[r²SCAN] Bi2OF4 [C2/c]: absolute value of the nuclear quadrupole coupling constant of oxygen = 0.959 MHz, frequency of the uppermost O NQR line = 0.266 MHz
[HSE06 + SOC] elpasolite K2NaAlF6, electrons in the conduction band: absolute Seebeck coefficient S(T = 900 K) at doping level N = 1e+18 cm⁻³ = -555 μV/K, absolute Seebeck coefficient S(T = 900 K) at doping level N = 1e+19 cm⁻³ = -358 μV/K, absolute Seebeck coefficient S(T = 900 K) at doping level N = 1e+20 cm⁻³ = -173 μV/K
[r²SCAN] Ta4Mn5Al [P4/mmm]: PDOS(EF) of tantalum 5d orbitals per eV per atom of Ta = 0.23, PDOS(EF) of manganese 3d orbitals per eV per atom of Mn = 0.24, PDOS(EF) of aluminum 3p orbitals per eV per atom of Al = 0.17
[r²SCAN+rVV10] α-GeSe: elastic shear modulus = 20.3 GPa, Young's modulus = 49.4 GPa, Poisson ratio = 0.22, calculated density = 5.32 g/cm3, K = 25.7 GPa, universal anisotropy index (5G_V/GR + KV/KR − 6) = 1.7 [lab value: density 5.6 g/cm³, bulk modulus 37.9 GPa]
[r²SCAN+rVV10] Ag2HgSnTeS3 [Cm]: calculated Eg^dir (with SOC) = 0.10 eV
[r²SCAN+rVV10] KTl2Pa3S8 [R3m]: site-resolved magnetic moment (Pa) = 0.58 μ_B
[r²SCAN+rVV10] Ca5Al2Sb6 [Pbam]: elastic shear modulus = 28 GPa, Young's modulus = 69 GPa [lab value: shear modulus 24.8 GPa (speed of sound)]
[r²SCAN] SrPtGa [Pnma]: DOS(EF) (with SOC) = 0.71 per eV per atom
[HSE06] spinel ZnGa2O4 [Fd-3m] (remark: without LO-TO splitting): highest-frequency Γ mode without LO–TO splitting = 716 cm-1 [lab value: highest zone-centre phonon 714 cm⁻¹ (Raman)]
[r²SCAN+D3(BJ)] Sn2PtS3Se3 [P3m1], +1.2% uniaxial strain along [0001]: calculated bandgap = 0.52 eV
[r²SCAN] CaCoIn5 [P4/mmm]: electric field gradient (EFG) Vzz at calcium nuclei = 0.47 ×10²¹ V/m², asymmetry parameter η of the Ca EFG tensor = 0.00, absolute value of the nuclear quadrupole coupling constant of calcium = 0.462 MHz, frequency of the uppermost Ca NQR line = 0.099 MHz, electric field gradient (EFG) Vzz at cobalt nuclei = 0.81 ×10²¹ V/m², asymmetry parameter η of the Co EFG tensor = 0.00
[r²SCAN] RbBaRhH6 [F-43m]: electron DOS mass mde = 1.9 m₀, effective density of states in the conduction band at 300 K = 6.4e+19 cm⁻³, gap to the next-higher conduction band = 1.80 eV, hole eff. mass = 24 m₀, hole DOS effective mass = 35 m₀, effective density of states in the valence band at 300 K = 5.3e+21 cm⁻³
[r²SCAN] TaVFe4 [F-43m]: volume magnetization μ0M = 0.85 T, P(EF) = -36 %
[r²SCAN] BiNbO4 [Pnna]: net spin moment = 0.00 μB per atom
[GGA-PBEsol] ordered In0.2Ga0.8P (11-20) [R3m], 5.9 Å thick film: average distance from each atom to its closest neighbor = 2.355 Å, height difference between the highest and lowest nuclei in the film = 4.673 Å, minimum distance between any two atoms = 2.318 Å
[r²SCAN+rVV10] SrCuBi2 [I4/mmm]: electronic DOS at the Fermi energy = 0.46 per eV per atom